orthorhombic YPt10Bi in No. 47 by DFT (r2SCAN) => (ρλ)_max (worst transport axis) 15.2 ×10⁻¹⁶ Ω m²
tetragonal SrMgAg5 in No. 119, (100) surface plane, t_film = 7.2 Å by MS-B86bl (remark: doubtful) => mean density of states in a window of roughly ±0.2 eV centred on EF 0.364 states/eV per atom
tetragonal RhZn2In in No. 119 by DFT (r2SCAN) => (ρλ)_max (worst transport axis) 18.9 ×10⁻¹⁶ Ω m²
hexagonal HfNiZn in No. 189 by DFT (r2SCAN) (remark: metallic, and in good metals electrons carry most of the heat) => K/G 3.04, longitudinal acoustic velocity 4.46 km s⁻¹, shear wave velocity 2.13 km s⁻¹, average acoustic velocity 2.40 km s⁻¹, Debye temp. 289 K, minimum lattice thermal conductivity 0.80 W m-1 K-1
monoclinic SrS3O9 in No. 4 by DFT (r2SCAN) => volume 14.7 Å³/atom
BaFe2SbAs in I4mm, on the lattice of BaMn2SbAs by DFT-PBEsol => average nearest-neighbour interatomic distance 2.551 Å, mean Fe-site bond distance (CN = 8) 2.582 Å
tetragonal Ti5Mn4Ir in No. 123 by DFT (r2SCAN) => N(EF) 0.67 per eV per atom
cubic Mg3Al2 in No. 213, Mg vacancy migration, path: the easiest by r2SCAN on a learned potential's paths => migration energy ΔEm 0.42 eV
orthorhombic Zr2TiC3 in No. 71 by DFT (r2SCAN) => intrinsic resistivity at 300 K 22.1 uOhm cm
AlSb in F-43m, Ti on Al's site by r2SCAN+rVV10 with HSE06 band edges => zero-phonon line for hole capture in charge state -1 1.04 eV, lattice reorganization energy λ (h⁺ capture, initial q = -1) 0.06 eV, peak photon energy emitted if hole capture by the -1 charge state is radiative 0.98 eV, emission FWHM at 300 K for hole capture in charge state -1 0.14 eV
tetragonal TaNbPtAu in No. 99 by DFT (r2SCAN) => D(EF) with spin-orbit interaction 0.90 per eV per atom
monoclinic HgZn2Sb3 in No. 14, temperature: 600, bands: hse06, carriers: holes, doping: 19 by phonons at Γ and the response to a field (r2SCAN) => total (electronic + ionic) dielectric constant passed to AMSET 33.2, polar phonon effective energy ħω_eff 10 meV
orthorhombic ScMg3Ag2 in No. 26 by DFT (r2SCAN) => plasma frequency 3.42 eV, √⟨v_F²⟩ 4.10 ×10⁵ m/s, ρλ 18.9 ×10⁻¹⁶ Ω m², min. plasma freq. 2.51 eV, Drude plasma energy (maximum over directions) 4.13 eV, ρλ along the most favorable axis 13.6 ×10⁻¹⁶ Ω m²
tetragonal La2Ni5C3 in No. 127 by DFT (r2SCAN) => volume 13.8 Å³/atom [experiment: volume 13.98 Å³/atom (diffraction)]
tetragonal Cs4NaAg3F12 in No. 139 by DFT (r2SCAN) => electron DOS effective mass 3.8 m0, effective density of states for electrons at T = 300 K 1.9e+20 cm⁻³, gap to the next-higher conduction band in the same spin channel 0.00 eV, valence-band hole effective mass 1.6 m0, mh* (DOS) 2.7 m0, VB effective density of states at 300 K 1.1e+20 cm⁻³
hexagonal GaN, complex of Al incorporated on the Ga sublattice and Zn incorporated on the Ga sublattice by hybrid DFT (HSE06) => binding energy (energy released on pairing) for Al_Ga^0 + Zn_Ga^0 ⇌ (Al_Ga-Zn_Ga)^0 0.01 eV, binding energy (energy released on pairing) for Al_Ga^0 + Zn_Ga^- ⇌ (Al_Ga-Zn_Ga)^- 0.03 eV
monoclinic Li2BaSrGa2N4 in No. 14 by r2SCAN+U, at the ground state's structure => predicted Ce³⁺ 5d level position below the host CBM 0.02 eV
monoclinic perovskite BiMnO3 in No. 15 by LAK => computed lowest direct bandgap 0.29 eV [experiment: band gap 0.9 eV (monoclinic distorted perovskite, powder, soft X-ray emission and absorption)]
monoclinic La3Pd4Ge2 in No. 12 by DFT (r2SCAN) => hyperbolic spectral bandwidth Δ(ħω) 0.00 eV, average interband contribution to Im(ε) in the 800–2500 nm range 36
D019 WCo3 in P63/mmc, at 600 K by DFT (r2SCAN) => percentage ratio of third-order to harmonic forces under classical thermal sampling 17, percent of heat-carrying phonon scattering due to four-phonon processes 9, off-diagonal contribution to lattice thermal conductivity in percent 2
Hf5Ru4Cu in P4/mmm by DFT (r2SCAN) => (ρλ)_max (worst transport axis) 31.5 ×10⁻¹⁶ Ω m²
Ba2VO(PO4)2 in C2/c by r2SCAN+U => slope of Eg versus pressure 12.6 meV/GPa, computed V(dE_g/dV) -0.70 eV, computed aV (lowest direct gap) -0.79 eV, normalized volume derivative of the magnetic moment, (V/M)(dM/dV) 0.09, inverse volume compressibility 56.0 GPa
Ca3Pt4Zn7 in C2/m by DFT (r2SCAN) => reflectance at a wavelength of 450 nm 55 %, reflectance at a wavelength of 550 nm 66 %, reflectance at a wavelength of 633 nm 72 %, reflectance at a wavelength of 650 nm 72 %
SiTe2 in I-42d by r2SCAN+rVV10 => electron DOS effective mass 0.74 m0, effective density of states for electrons at T = 300 K 1.6e+19 cm⁻³, energy separation between the two lowest conduction bands 0.00 eV, valence-band hole effective mass 0.53 m0, mh* (DOS) 0.51 m0, VB effective density of states at 300 K 9.2e+18 cm⁻³